Crystal, Space group, Case, measured, Functional, Remark, Result
LiAlSe₂, I4̄2d, -, "LiAlSe2 (Pna21): band gap 3.6 eV (powder, optical band gap)", AM05, -, computed minimum direct band gap 3.065 eV
RbIn₅S₈, C2/m, "point defect Vac_In, lattice site 4i, frac. coords [0.15, 0, 0.42]", -, HSE06, further charges may be stable, (+1/+3) thermodynamic transition level above the valence band edge 0.92 eV; (+1/+3) thermodynamic transition level below the conduction band edge 1.42 eV; (−3/+1) thermodynamic transition level above the valence band edge 1.51 eV; (−3/+1) thermodynamic transition level below the conduction band edge 0.82 eV
Ag₂InAl, Pmm2, -, -, r2SCAN, -, formation enthalpy 0.02 eV/atom
SrPb₂O₂Se, P2₁/m, -, -, r2SCAN, -, energy above hull (E_hull) 0.0 meV atom⁻¹; cohesive energy (E_coh) 4.25 eV/atom; ρ 7.21 g/cm^3; formation energy with SOC -1.577 eV/atom
Ba₃Ga₂TiO₈, P3̄m1, -, -, r2SCAN, -, rate of change of the band gap with pressure 32.0 meV/GPa; computed slope of Eg versus the natural logarithm of volume -3.63 eV; bulk modulus −V(∂P/∂V) 113 GPa
InAlN₂, I4̄2d, uniaxial strain ∥ [001]: -0.5%, "Al0.5In0.5N (alloy, wurtzite, P63mc): optical gap 2.56 eV (film, sputtered on sapphire, degenerate n-type 10^20-10^21 cm-3, Burstein-Moss shifted)", HSE06, -, computed energy band gap 2.54 eV
MgNiF6, R-3, -, -, r2SCAN+U, -, electron density-of-states effective mass 19 m_e; conduction band effective density of states Nc at room temperature 2.1e+21 cm^-3; energy separation to the next conduction band 0.03 eV; effective mass of holes 7.7 m_e; mdh* 23 m_e; effective density of states in the valence band at room temperature 2.7e+21 cm^-3
aubertite (CuAl(SO₄)₂Cl·14H₂O), -, -, -, r2SCAN+rVV10, -, ratio of bulk to shear moduli (K/G) 3.21; longitudinal speed of sound 4.99 km s⁻¹; sound velocity vT (shear mode) 2.34 km s⁻¹; mean sound speed 2.64 km s⁻¹; θD 377 K; lower limit of lattice thermal conductivity 1.2 W/m·K